Q: What does DFT-r2SCAN give for HfGaAl2 (I4/mmm)?
A: The ΔE_f is -0.45 eV atom⁻¹.

Task: estimate the DFT-PBEsol result for hexagonal CsLiSe (P-6m2, No. 187).
Answer: ΔE_f -1.15 eV atom⁻¹

Task: estimate the DFT-r2SCAN result for Ag4GaAl7 (P-3m1).
Answer: ΔE_f 0.00 eV atom⁻¹

Task: estimate the DFT-r2SCAN result for Ba2MoN2 (P-6).
Answer: ΔE_f -0.62 eV atom⁻¹

Task: estimate the DFT-r2SCAN result for CeCuCd (P-62m) (remark: doubtful: it includes the strain energy of another functional's geometry).
Answer: ΔE_f -0.16 eV atom⁻¹

Task: estimate the BEEF-vdW result for Sn2P3O10 (Cm) (remark: doubtful: it includes the strain energy of another functional's geometry).
Answer: ΔE_f -1.91 eV atom⁻¹

Q: What does DFT-r2SCAN give for HfMoTe2S2 (P3m1)?
A: The ΔE_f is -1.05 eV atom⁻¹.

Task: estimate the DFT-r2SCAN result for rhombohedral KHf4CN4 (R-3m, No. 166).
Answer: ΔE_f -1.59 eV atom⁻¹

Q: What does DFT-HSE06 give for trigonal FeMnCo2Pt8 (P-31m, No. 162) (remark: doubtful: it includes the strain energy of another functional's geometry)?
A: The ΔE_f is -0.39 eV atom⁻¹.

Task: estimate the DFT-r2SCAN result for orthorhombic RbKAuP (Ama2, No. 40).
Answer: ΔE_f -0.58 eV atom⁻¹

Q: What does BEEF-vdW give for tetragonal Zr2Co (I4/mcm, No. 140)?
A: The ΔE_f is -0.24 eV atom⁻¹.
Experiment gives it a formation enthalpy of -79.3 kJ/mol, or -0.274 eV per atom (by direct synthesis calorimetry).

Q: What does DFT-PBEsol give for monoclinic Sn2PtS4Se2 (C2/m, No. 12) (remark: doubtful: it includes the strain energy of another functional's geometry)?
A: The ΔE_f is -0.45 eV atom⁻¹.